r2SCAN predicts that NpTe2 (space group Immm, no. 71) has a ρ_calc of 8.50 g cm⁻³, an energy relative to the most stable decomposition products of -26 meV atom⁻¹, a cohesion energy of 4.23 eV atom⁻¹ and an electronic density of states at the Fermi level N(EF) of 0.31 per eV per atom.
SevenNet-l3i5 (machine-learned potential) predicts that potassium phosphide (K3P) (space group Fm-3m, no. 225) has a V/N of 31.9 Å³ per atom.
r2SCAN gives Tb3As2S (space group Immm, no. 71) a V/N of 23.7 Å³ per atom.
PBE predicts that PuGa2Al2 (space group I4/mmm, no. 139) has a magnetic moment of 0.00 μB/atom.
GW (G0W0 from PBE) predicts that zinc(II) oxide (ZnO) has a calculated energy gap of 2.04 eV. As measured, it has a band gap of 3.37 eV (wurtzite).
r2SCAN predicts that ThUAu4 (space group P6/mmm, no. 191) has a ρ_calc of 15.67 g cm⁻³, an energy relative to the most stable decomposition products of 2 meV atom⁻¹, a cohesion energy of 4.81 eV atom⁻¹ and an electronic density of states at the Fermi level N(EF) of 0.73 per eV per atom.
HSE06+D3 gives zincblende cuprous iodide a V/N of 26.5 Å³ per atom. In the lab, it shows a volume of 27.74 Å³/atom (diffraction).
PBEsol predicts that Sr2PdSiC6 (space group R3m, no. 160) has a ρ_calc of 4.34 g cm⁻³ and an electronic density of states at the Fermi level N(EF) of 0.38 per eV per atom.
PBEsol predicts that rocksalt titanium monocarbide (space group Fm-3m, no. 225) (under 6 GPa) has a D(E) averaged from about 0.2 eV below to about 0.2 eV above EF of 0.147 states/eV per atom, a G_VRH of 199.2 GPa, a Hill-averaged Young's modulus of 487.0 GPa, a C11 of 611.5 GPa, a C12 of 132.9 GPa and a C44 of 176.2 GPa. Experiment gives TiC (Fm-3m) at ambient pressure a shear modulus of 186 GPa (single crystal, 298 K, carbon-deficient, C/Ti 0.91) and a Young's modulus of 460 GPa (sound velocity). Experiment gives TiC (NaCl structure, Fm-3m) at ambient pressure a C12 of 113 GPa and a C44 of 175 GPa. Experiment gives TiC (halite, Fm-3m) at ambient pressure a C11 of 513 GPa (single crystal).
r2SCAN gives ThRu2Zn2 (space group I4/mmm) an E_f of -0.23 eV atom⁻¹.
LDA gives CsCl-type LaIn (space group Pm-3m) a B0 of 59 GPa.
r2SCAN+U gives Ca7Fe2O10 (space group R-3m) a ρ_calc of 3.63 g cm⁻³ and an energy relative to the most stable decomposition products of 33 meV atom⁻¹.
PBEsol gives BeZnSe2 (space group R3m, no. 160) a CBM effective mass of 0.15 mₑ.
PET-MAD-S 1.6 (machine-learned potential) predicts that AlBNP (space group P3m1, no. 156) ((0001) biaxial strain, ε = +1.6%) has a V/N of 11.8 Å³ per atom.
PBEsol predicts that body-centered cubic tantalum metal ((001) biaxial strain, ε = -1.5%) has a ρ(300 K) of 12.1 micro-ohm cm. As measured, unstrained Ta (bcc, Im-3m) has a resistivity of 12.4 μΩ cm (293 K).
r2SCAN predicts that lanthanum borate (LaBO3) (space group R3m, no. 160) has a ρ_calc of 5.37 g cm⁻³, an energy relative to the most stable decomposition products of 81 meV atom⁻¹ and a cohesion energy of 6.99 eV atom⁻¹. Measurements on LaBO3 (high-temperature monoclinic, P21/m) find a density of 5.06 g/cm³ (directly measured density).